formula, space group, system, functional, remark, result, measured
tetragonal tungsten trioxide, P4/nmm, -, HSE06 with spin–orbit coupling, -, "Seebeck coefficient S (undoped, DOS scattering, 900 K) -959 uV/K", -
NaV2O5, Pmmn, -, revPBE, -, static dielectric constant ε_0 11.4, "static permittivity 15.8 (single crystal, along b, 300 K, oscillator fit to infrared reflectivity)"
orthorhombic Ba5SeS4, Immm, holes in the valence band, r²SCAN with spin–orbit coupling, -, Seebeck coefficient α for a doping density of 1e+18/cm³ at 600 K 713 uV/K; Seebeck coefficient α for a doping density of 1e+19/cm³ at 600 K 515 uV/K; Seebeck coefficient α for a doping density of 1e+20/cm³ at 600 K 319 uV/K; Seebeck coefficient α for a doping density of 1e+21/cm³ at 600 K 138 uV/K, -
tetragonal HfV3P2, I4mm, -, DFT-HSE06, -, atomic volume 13.8 Å3/atom, -
orthorhombic scandium phosphate, Cmcm, -, DFT-r2SCAN, -, bulk modulus B 102 GPa, -
Ca3SnSe4, R-3m, wavelength: 193, "HSE06 with independent particles, at long wavelengths", -, zero-frequency refractive index n(0) from HSE06 bands in the IPA 2.58; long-wavelength birefringence in the independent-particle approximation with HSE06 bands 0.009, -
NaY(CO3)F2, Pnma, -, DFT-r2SCAN, -, Na phonon band center 185 cm^-1; Y phonon band center 198 cm^-1; C phonon band center 1018 cm^-1; O phonon band center 497 cm^-1; F phonon band center 280 cm^-1, -
amorphous Hf57Si43 oxynitride with 12% N, -, -, r²SCAN+rVV10, a learned potential made the glass, optical relative permittivity ε_opt 3.69; static dielectric constant κ 12.8, -
monoclinic C8H8ClIO, P2_1/c, -, r²SCAN+rVV10, -, nearest-neighbour H–O distance 0.98 Å; nearest-neighbour C–H distance 1.08 Å; smallest carbon–carbon separation d_min 1.39 Å; nearest-neighbour C–Cl distance 1.74 Å; nearest-neighbour C–I distance 2.16 Å, -
Y4SbTeSe2, P2/m, -, r²SCAN+rVV10, -, E_F-referenced center of mass of the occupied Te 5s partial DOS -12.76 eV; per-atom electron population of the occupied Te(5p) states 4.6; E_F-referenced center of mass of the occupied Te 5p partial DOS -4.37 eV; per-atom electron population of the occupied Se(4p) states 4.6; E_F-referenced center of mass of the occupied Se 4p partial DOS -5.27 eV, -
monoclinic Cs3Mn4P12O36, Cm, -, r²SCAN+U, -, spacing between the uppermost valence band and the next one of like spin 0.03 eV; E_VBM − E_VBM(opposite spin) 0.14 eV, -
InAs(110)/cubic GeTe(110), -, -, r²SCAN+rVV10 with HSE06 band edges, -, band offset VBM(film) − VBM(substrate) -0.650 eV; band offset CBM(film) − CBM(substrate) -0.641 eV, -
Na8SnO6, P63cm, -, DFT-r2SCAN, -, bulk modulus B 52 GPa, -
monoclinic AsTe2, C2/m, -, M06-SX, -, theoretical minimum vertical band gap 0.646 eV, -
monoclinic TlCoZrSe3, P2_1/m, -, DFT-HSE06, -, theoretical direct gap E_g^dir 1.16 eV; bandgap calculated with spin–orbit coupling (SOC) 1.02 eV, -
SrRhIrAs2, I-4m2, -, DFT-r2SCAN, -, ⟨q_Bader⟩(Sr) 1.42 e; ⟨q_Bader⟩(Rh) -0.23 e; ⟨q_Bader⟩(Ir) -0.54 e; ⟨q_Bader⟩(As) -0.32 e, -
monoclinic ytterbium tantalate, C2/c, -, DFT-r2SCAN, -, saturation magnetization 0.16 T, "YbTaO4 (M' monoclinic, P2/c): saturation moment per atom 0.249 μB (powder, isothermal magnetization up to 14 T)"
orthorhombic ScCoSn, Cmcm, -, DFT-r2SCAN, -, plasma frequency ω_p 2.87 eV; root-mean-square Fermi velocity 3.09 ×10⁵ m/s; electrical resistivity times electron MFP 21.2 ×10⁻¹⁶ Ω m²; minimum unscreened plasma frequency 1.52 eV; Drude plasma energy (maximum over directions) 3.51 eV; ρ_0λ along the best axis 14.3 ×10⁻¹⁶ Ω m², -
rhombohedral YAuO2, R-3m, -, DFT-r2SCAN, -, Fröhlich coupling constant α for electrons 1.26; electron polaron binding energy 65 meV; electron polaron effective mass 0.56 m_0; hole Fröhlich parameter α_h 1.95; binding energy of the hole polaron 101 meV, -
YbCd6, I23, -, HSEsol, -, a 15.520 Å, a = 15.638 Å (diffraction)
orthorhombic K3AuGe4, Pmmn, n-type carriers, r²SCAN with spin–orbit coupling, "The undoped crystal's own electrons and holes change the coefficient by 10 μV/K or more up to 10¹⁹ per cm³ at 900 K, and the second set's often at heavier doping and lower temperature too. Those values hang on the gap, and on giving electrons and holes the same relaxation time. r2SCAN usually makes a gap too narrow. HSE06 gives these bands a gap of 1.13 eV", Seebeck coefficient α for a doping density of 1e+18/cm³ at 600 K -612 uV/K; Seebeck coefficient α for a doping density of 1e+19/cm³ at 600 K -416 uV/K; Seebeck coefficient α for a doping density of 1e+20/cm³ at 600 K -228 uV/K; Seebeck coefficient α for a doping density of 1e+21/cm³ at 600 K -71 uV/K, -
monoclinic HfO2, P21/c, Si on Hf's site next to Ta on Hf's site, DFT-r2SCAN, some electrons of Si_Hf–Ta_Hf(-2) may be the host's own; some electrons of Si_Hf–Ta_Hf(-3) may be the host's own, (-2/-3) thermodynamic transition level above the valence band edge 4.66 eV, -
orthorhombic Cu2ZnSiTe2S2, Fmm2, -, DFT-r2SCAN, -, pressure coefficient of the highest-frequency mode 6.6 cm-1/GPa; mode Grüneisen parameter γ of the highest optical phonon 1.05; minimum mode Grüneisen parameter for frequencies at or above 50 cm-1 -1.1; B_0 67 GPa, -
monoclinic In8Al2N8BiSb, Pm, -, DFT-r2SCAN, -, density 6.552 g/cm3; mean nearest-neighbour (NN) spacing 2.151 Å; a 6.307 Å; length of lattice vector b 3.657 Å; cell parameter along the c axis 15.69 Å; angle β between the conventional lattice vectors a and c 97.53 deg, -